{"compound": "(110)-oriented Y3AgCu2 surface", "space_group": "P4/mmm, #123", "system": "t_film = 9.8 Å", "method": "DFT-PBEsol", "surface energy per unit area [J/m^2]": 1.16}
{"compound": "Zr6NbRh5", "space_group": "Immm, #71", "method": "DFT-r2SCAN", "distance between the nearest zirconium and rhodium atoms [angstrom]": 2.82, "distance between the nearest zirconium and niobium atoms [angstrom]": 2.86}
{"compound": "ZrSiO4", "space_group": "I41/amd", "system": "Be migration by the interstitial mechanism, zircon-type, charge +2", "method": "DFT-r2SCAN", "E_mig along [0 0 1] [eV]": 0.37, "upper bound to the energy barrier for migration in three dimensions [eV]": 2.81}
{"compound": "Ca4In5Sn2", "space_group": "P2/m, #10", "system": "119Sn Mössbauer spectrum", "method": "DFT-r2SCAN", "chemical isomer shift of tin relative to SnO2 or CaSnO3 [mm/s]": 2.19}
{"compound": "CaMgPN3", "space_group": "Cm", "system": "2 + 2 superlattice", "method": "DFT-r2SCAN", "E_f [eV/atom]": -1.16}
{"compound": "(110)-oriented Pb2SnS3 surface", "space_group": "Pmmn, #59", "system": "t_film = 11.7 Å", "method": "DFT (LDA)", "E_vac − E_CBM [eV]": 3.87}
{"compound": "ScZr2Fe", "space_group": "Immm, #71", "method": "r2SCAN+SOC", "orbital magnetic moment of scandium with spins along c [Bohr magnetons]": -0.003, "Sc orbital moment for magnetization along the b axis [Bohr magnetons]": -0.003, "Fe orbital moment for magnetization along the b axis [Bohr magnetons]": 0.020}
{"compound": "KMgBi", "space_group": "P4/nmm, #129", "method": "r2SCAN+rVV10", "K/μ": 1.61, "P-wave velocity VP [km s⁻¹]": 3.09, "vt [km s⁻¹]": 1.80, "average sound speed v_avg [km s⁻¹]": 2.00, "θD [K]": 185, "theoretical minimum κL [W/mK]": 0.36, "experimental value": "Debye temperature 212 K (single crystal, calorimetric, T^3 term of heat capacity)"}
{"compound": "Fe4Ni3", "space_group": "P-1, #2", "method": "r2SCAN+DMFT at 600 K with a fixed double counting, paramagnetic", "DMFT-calculated electronic gap of the paramagnet [eV]": 0.0, "max. local √⟨m_z²⟩ (DMFT) [Bohr magnetons]": 2.43, "largest PM-state long-lived site magnetic moment along one axis calculated with DMFT [Bohr magnetons]": 1.91}
{"compound": "Zr12AgAl3", "space_group": "P4/mmm, #123", "method": "DFT-r2SCAN", "elastic shear modulus [GPa]": 48.6, "Young's modulus E [GPa]": 126, "Poisson's ratio": 0.29, "density [g/cm³]": 6.33, "bulk modulus B [GPa]": 102, "A^U": 0.38}
{"compound": "Ca2NiPtN", "space_group": "P4/mmm, #123", "method": "DFT-r2SCAN", "N(EF) with SOC [per eV per atom]": 0.07, "cohesive energy including spin-orbit coupling [eV/atom]": 4.50}
{"compound": "Sc6Ir5", "space_group": "Immm, #71", "method": "AM05", "D(E) averaged from about 0.4 eV below to about 0.4 eV above EF [states/eV per atom]": 0.424}
{"compound": "ScIn2CrO6", "space_group": "R3", "method": "r2SCAN+U and HSE06", "remark": "signs depend on the cell's orientation", "piezoelectric charge coefficient d11 [pC/N]": 0.3, "piezoelectric charge coefficient d14 [pC/N]": 0.9, "piezoelectric charge coefficient d15 [pC/N]": -0.9, "piezoelectric charge coefficient d22 [pC/N]": 0.3, "piezoelectric charge coefficient d31 [pC/N]": 1.4, "piezoelectric charge coefficient d33 [pC/N]": -5.8}
{"compound": "CaLa2RuO6", "space_group": "P21/c", "method": "DFT-r2SCAN", "effective mass of electrons at an angle of 7° to the crystallographic a axis [m_0]": 7.9, "conduction-band effective mass along b [m_0]": 9.1, "electron m* at 7° relative to the a–b plane normal [m_0]": 16}
{"compound": "Ba2OsBiO6", "space_group": "R-3, #148", "system": "pressure: 6 GPa", "method": "DFT-HSE06", "remark": "not the ground state; without LO-TO splitting", "top zone-centre optical mode [cm^-1]": 791}
{"compound": "RhSnSbO6", "space_group": "P4_2nm, #102", "method": "DFT-r2SCAN", "C11 [GPa]": 267, "C12 [GPa]": 202, "C13 [GPa]": 153, "C33 [GPa]": 488, "C44 [GPa]": 102, "C66 [GPa]": 218}
{"compound": "MgSn3", "space_group": "Pm-3m, #221", "method": "MVS", "remark": "doubtful", "average Fermi velocity [10⁵ m/s]": 8.633}
{"compound": "TiCuAl4", "space_group": "I4/mmm, #139", "method": "PBEsol+DMFT", "long-time d-shell moment in the paramagnet (maximum over sites) [Bohr magnetons]": 0.377, "max. d-shell μ_inst [Bohr magnetons]": 1.701, "quasiparticle mass renormalization": 1.179}
{"compound": "Fe7PtNi6", "space_group": "P4/mmm", "system": "Co substituting for Fe (site 1 of 4), 14.3% Co", "method": "PBEsol+DMFT", "long-time d-shell moment in the paramagnet (maximum over sites) [Bohr magnetons]": 2.270, "max. d-shell μ_inst [Bohr magnetons]": 2.622}
{"compound": "CuZnSb2", "space_group": "P-3m1", "method": "DFT-r2SCAN", "cell volume per atom [Å³ per atom]": 20.7}
{"compound": "GeSi5", "space_group": "Imm2, #44", "system": "uniaxial [010] strain of -2.25%, laterally clamped", "method": "GFN1-xTB (tight binding)", "strain energy [meV per atom]": 5.482, "σ (uniaxial, tension positive) [GPa]": -3.567}
{"compound": "LaAu4Zn6", "space_group": "P-6m2, #187", "method": "DFT-r2SCAN", "C11 [GPa]": 122, "C12 [GPa]": 96.1, "C13 [GPa]": 90.6, "C33 [GPa]": 148, "C44 [GPa]": 27.1}
{"compound": "Mg2Zn11", "space_group": "Pm-3", "method": "DFT-r2SCAN", "density of states at the Fermi level [per eV per atom]": 0.20}
{"compound": "Mg2CoCr3S8", "space_group": "R-3m, #166", "system": "temperature: 300 K", "method": "DFT-r2SCAN", "median phonon MFP for thermal transport [nm]": 140, "median phonon group velocity (heat-carrying modes) [km s⁻¹]": 3.4, "median lifetime of heat-carrying phonons [ps]": 33}